Computed values

Q: What does rVV10 give for rhombohedral Fe2Sb3 (R-3c)?
A: The net magnetization is 0.3 μB/atom.

Q: What does DFT-r2SCAN give for tetragonal ordered BaPt2Ga1.5Al0.5 (P-4m2)?
A: The 4p orbital population per Ga atom (occupied states) is 2.2, the Ga 4p-band center vs. EF (occupied states) is -3.33 eV, the 3p orbital population per Al atom (occupied states) is 2.0 and the Al 3p-band center vs. EF (occupied states) is -3.56 eV.

Task: estimate the r2SCAN+rVV10 result for tetragonal CuInSiTe4(001) (I-4) (top layer a half-occupied layer of Te, then Si, from the bulk band edges).
Answer: surface EA 4.0 eV

Task: estimate the r2SCAN+rVV10 result for trigonal ZrP2O6F2 (P-3m1).
Answer: NN P–O separation 1.51 angstrom, NN P–F separation 1.55 angstrom and NN Zr–O separation 2.07 angstrom

Q: What does DFT-r2SCAN give for monoclinic Sr2Sc2O5 (C2/m)?
A: The shear modulus G is 45.9 GPa, the Young's modulus (Y) is 117 GPa, the Poisson's coefficient ν is 0.28, the crystal density is 4.32 g/cm³, the K is 67.8 GPa and the universal anisotropy is 3.7.

Q: What does r2SCAN+rVV10 give for SrPS4 (P-1) (at 300 K)?
A: The κph is 1.0 W/m-K, the kL (no isotope scattering) is 1.0 W/m-K, the polycrystalline lattice thermal conductivity (100 nm grain size) is 0.86 W/m-K, the lattice component of thermal diffusivity is 0.71 mm²/s, the constant-volume volumetric heat capacity ρc_v is 1.44 MJ/(m³ K) and the anharmonic phonon linewidth as a percentage of phonon frequency (weighted by heat capacity) is 4.5.

Q: What does DFT-r2SCAN give for monoclinic YTa3N6 (P21/m)?
A: The crystal density is 9.11 g/cm³, the E_compound − E_competing phases is -4 meV atom⁻¹ and the E_coh is 7.11 eV per atom.

Q: What does DFT-r2SCAN give for tetragonal Mo3B2 (P4/mbm)?
A: The resistivity ρ at 300 K is 22 μΩ-cm.

Q: What does HSE06+D3 give for a sheet of monoclinic ordered Hf0.8Zr0.2SSe (Cm) (2 layers)?
A: The cleaving energy is 0.3 J/m^2.

Task: estimate the HSE06, as a correction to r2SCAN result for the (210) surface of YHfTaO6 (Pna21) (against: SiC) (remark: about 0.8 eV more on a face of like energy).
Answer: surface ionization energy (HSE06) 7.42 eV and surface HSE06 electron affinity 1.37 eV

Q: What does r2SCAN+rVV10 shifted to the HSE06 gap give for monoclinic C2H11N9O8 (Cc)?
A: The n (E ∥ b, λ = 589 nm) is 1.53, the index of refraction at 589 nm along a principal axis tilted 6° from a is 1.74 and the n(589 nm) nearly ⊥ ab is 1.79.

Task: estimate the DFT-r2SCAN result for monoclinic Sr2InNbO6 (P21/c).
Answer: square root of the a-axis mean-square displacement of Sr at 298 K 0.085 angstrom, rms vibrational amplitude of Sr in the b direction at 298 K 0.089 angstrom, u_rms of Sr along c at 298 K 0.085 angstrom, square root of the a-axis mean-square displacement of In at 298 K 0.060 angstrom, rms vibrational amplitude of In in the b direction at 298 K 0.059 angstrom and u_rms of In along c at 298 K 0.059 angstrom

Q: What does r2SCAN+rVV10 give for monoclinic Pa2I8Cl (C2/m)?
A: The formation energy is -1.1 eV per atom.

Q: What does rVV10 give for hexagonal ordered GaSe0.75S0.25 (P63mc) (+2.4% biaxial strain in the (0001) plane, other dimensions held)?
A: The calculated bandgap energy is 0.2 eV.

Task: estimate the DFT-PBEsol result for monoclinic Lu2TiO5 (C2/c).
Answer: lowest zone-center optical phonon frequency (negative if imaginary) -117.4 cm-1, mean clamped-ion dielectric constant 5.162 and isotropically averaged refractive index n(λ → ∞) 2.272

Q: What does r2SCAN+rVV10 give for Sb2Te(0001) on CuGaTe2(110)?
A: The minimum distance across the interface d_min is 2.87 angstrom and the interface dipole barrier is -0.47 eV.

Q: What does DFT-HSE06 give for monoclinic Ag3MgF6(001) (P21/c) (top layer Ag, then F, from the bulk band edges)?
A: The surface ionization potential (IP) is 7.2 eV.

Task: estimate the DFT-HSE06 result for Mg3PbSe2Te2 (Fmm2).
Answer: calculated bandgap energy 2.0 eV

Q: What does v2-sregTM give for tetragonal Fe2PtNiN (P4/mmm)?
A: The net magnetization is 1.3 μB/atom.

Task: estimate the DFT-PBEsol result for orthorhombic bismuth tungsten oxide (Pca21).
Answer: maximum longitudinal piezoelectric stress coefficient 3.97 C/m2, largest d33 over all crystal orientations 37.2 pC/N, maximum longitudinal piezoelectric voltage coefficient 79.6 mV m/N, maximum shear piezoelectric coefficient 61.7 pC/N, hydrostatic piezoelectric coefficient dh 44.4 pC/N and highest piezoelectric coupling k² for thickness-longitudinal vibration 31.3 %

Q: What does DFT-r2SCAN give for cubic HfMn3Co4(211) (Im-3m)?
A: The E_vac − EF is 4.1 eV.

Q: What does r2SCAN+U+rVV10 give for triclinic RbCrSn2Cl8 (P-1)?
A: The Néel temperature is 1.8 K, the magnetic transition temperature (MFA) is 3.1 K, the ΘCW is -2.5 K, the magnon bandwidth is 0.59 meV, the maximum spin wave speed c_max is 0.45 km s⁻¹ and the min. magnon speed is 0.16 km s⁻¹.

Q: What does DFT-r2SCAN give for monoclinic Y6PtSe5 (C2/m)?
A: The orbital-resolved DOS at EF for Y 4d (eV⁻¹ per Y atom) is 0.39, the orbital-resolved DOS at EF for Pt 5d (eV⁻¹ per Pt atom) is 0.074 and the orbital-resolved DOS at EF for Se 4p (eV⁻¹ per Se atom) is 0.046.

Task: estimate the HSE06 with spin–orbit coupling result for GaAs0.625Sb0.375/In0.8125Ga0.1875As on InP(001).
Answer: CBO (In0.8125Ga0.1875As relative to GaAs0.625Sb0.375) -0.477 eV, VBO (GaAs0.625Sb0.375 relative to In0.8125Ga0.1875As) 0.262 eV, calculated band gap Eg of GaAs0.625Sb0.375 0.637 eV and calculated band gap Eg of In0.8125Ga0.1875As 0.421 eV

Q: What does DFT-PBEsol give for rhombohedral LaYO2 (R-3m) (at 3 GPa)?
A: The lowest zone-center optical phonon frequency (negative if imaginary) is 92.38 cm-1.

Q: What does DFT-r2SCAN give for BaLa2ZnS5 (I4/mcm)?
A: The calculated lowest direct bandgap is 1.86 eV.

Q: What does DFT-r2SCAN give for orthorhombic LiCrTi2N4 (Imma)?
A: The volume per atom is 9 A^3/atom.

Q: What does DFT-r2SCAN give for monoclinic CaZn11Si (C2/m)?
A: The 3d orbital population per Zn atom (occupied states) is 10, the Zn 3d-band center vs. EF (occupied states) is -7.94 eV, the 3p orbital population per Si atom (occupied states) is 4.0 and the Si 3p-band center vs. EF (occupied states) is -4.33 eV.

Q: What does DFT (LDA) give for orthorhombic CoPd (Pmma) (-3% biaxial strain in the (001) plane)?
A: The mean density of states in a window of roughly ±0.2 eV centred on EF is 1.015 states/eV per atom, the mean magnitude of the group velocity on the Fermi surface is 2.869 10⁵ m/s, the spin polarization P close to the Fermi level is -71.62 %, the max. atomic spin moment ms is 1.808 μB, the strain energy per atom is 28.95 meV atom⁻¹ and the mean in-plane stress (negative in compression) is -13.21 GPa.
As measured, unstrained CoPd (alloy, Fm-3m) has an ordered moment of 2 μB (for Co, neutron diffuse scattering).

Task: estimate the r2SCAN+U result for tetragonal CaFeSn2O6 (P42/nmc).
Answer: effective density of states for holes at T = 300 K 7.4e+20 per cm³, ΔE to next VB (same spin) 0.00 eV and absolute energy difference between the majority- and minority-spin VBMs 0.51 eV

Task: estimate the DFT-r2SCAN result for monoclinic Zr2Ti3Ge4 (P21/c).
Answer: intraband plasma frequency 2.52 eV, root mean square (RMS) electron velocity on the Fermi surface 2.59 ×10⁵ m/s, λ × ρ0 21.5 ×10⁻¹⁶ Ω m², smallest intraband plasma frequency 2.10 eV, largest principal plasma frequency 2.80 eV and ρλ product along the best axis 17.8 ×10⁻¹⁶ Ω m²

Q: What does DFT-HSE06 give for monoclinic AuAsO4(11-1) (C2/c) (top layer O (out of AsO2), then AsO (out of AsO2) and O, from the bulk band edges)?
A: The surface ionization potential (IP) is 8.9 eV.